First-principles data

1. Li4AgAu3S4 [C2/m]: GGA-PBEsol (remark: without LO-TO splitting) highest zone-center phonon 403 cm-1
2. Cu1 Ir1 Si2 Zn4 [#187]: GGA-PBEsol lowest optical phonon at the zone centre (negative if imaginary) 64.29 cm⁻¹
3. Cl2 Cs2 Eu1 I2 [#139]: r2SCAN+rVV10 energy above hull 19 meV/atom, cohesive energy 3.58 eV/atom, density 4.15 g/cm³, formation energy with spin-orbit coupling -2.218 eV/atom
4. Cu1 Ga4 Zn1 [#140]: r²SCAN permittivity at 633 nm (ε1) -33, permittivity at 633 nm (ε2) 41
5. In8 Y1 [#139]: r²SCAN interband ε2 (3 eV) 7.5, interband ε2 (5 eV) 2.1
6. Mg3 Mo1 P4 [#31]: TM volume 23 Å³/atom
7. HfNbNi6 [P-6m2]: r²SCAN elastic constant (C11) 360 GPa, elastic constant (C12) 150 GPa, elastic constant (C13) 136 GPa, elastic constant (C33) 382 GPa, elastic constant (C44) 65.2 GPa
8. Fe4Ni [I4/m]: EAM (force field) (remark: without LO-TO splitting) highest zone-center phonon 294 cm-1
9. Ge1 Ti1 Zr1 [#189]: PBEsol+DMFT largest lasting moment of a d shell in the paramagnet 0.124 μB, largest instantaneous moment of a d shell 1.637 μB, mass enhancement of the quasiparticles 1.118
10. Ge1 La2 S1 [#141]: r2SCAN+rVV10 plasma frequency 1.28 eV, rms Fermi velocity 2.94 ×10⁵ m/s, resistivity times mean free path 97.9 ×10⁻¹⁶ Ω m², lowest plasma frequency 1.28 eV, highest plasma frequency 1.30 eV, resistivity times mean free path along best axis 94.7 ×10⁻¹⁶ Ω m²
11. Co6 Ir1 [#166]: r²SCAN largest atomic moment 2.05 μB, magnetisation 1.71 T, size of the spin polarisation at Fermi level 67 %, lead of parallel spins over the best other order 9 meV per magnetic atom
12. CsNO2 (cesium nitrite) [#152], K_Cs center, Δμ from equilibrium with the host's decomposition products: r2SCAN with HSE06 band edges formation energy with Fermi level in mid gap 0.37 eV
13. Ca1 S1 Se1 Zn1 [#115]: r²SCAN (remark: doubtful) hole mass (harmonic mean over directions) 1.407 m_e
14. filled skutterudite SrFe4Sb12: r²SCAN mean Bader charge (Sr) 1.38 e, mean Bader charge (Fe) 0.01 e, mean Bader charge (Sb) -0.12 e
15. La2 Rh3 Si4 Zn1 [#115]: r²SCAN quadrupole coupling size (Zn) 4.34 MHz, highest NQR line (Zn) 1.30 MHz
16. K1 O8 P2 Pt1 [#147]: r²SCAN computed band gap with spin-orbit coupling 0.00 eV
17. La2MoO6 [P-1]: r²SCAN formation energy -2.9 eV/atom
18. Pmc21 ScAlN2(010) [wurtzite (10-10)] on Pnna GeAsSe(001): r2SCAN+rVV10 work of separation 0.873 J/m², shortest distance across 1.91 Å, interface dipole -1.82 eV
19. hexagonal PtPb: r²SCAN formation energy -0.3 eV/atom [expt.: formation enthalpy = -69.39 kJ/mol (high-temperature direct synthesis calorimetry)]
20. Ba1 Cs2 Nb2 O7 [#12]: HSE computed least direct gap 3.89 eV, computed band gap with spin-orbit coupling 3.41 eV
21. Au1 Ba2 O4 Sc1 [#123], 300 K: r²SCAN lattice thermal conductivity (a) 3.5 W/(m K), lattice thermal conductivity (b) 3.5 W/(m K), lattice thermal conductivity (c) 3.7 W/(m K)
22. orthorhombic scandium molybdate, Tb_Sc center, growth conditions most conducive to defect formation: r2SCAN with HSE06 band edges (remark: further charges may be stable) formation energy with Fermi level in mid gap 0.20 eV
23. Ag3 Ca2 Ga1 [#8]: r²SCAN colour CIELAB (L*) 86, colour CIELAB (a*) -3, colour CIELAB (b*) 4, colour CIELAB (C*) 4
24. AlN(000-1) contacted by TiB2: r2SCAN with HSE06 band edges (remark: this method failed its lab check) electron barrier 0.34 eV, hole barrier 5.27 eV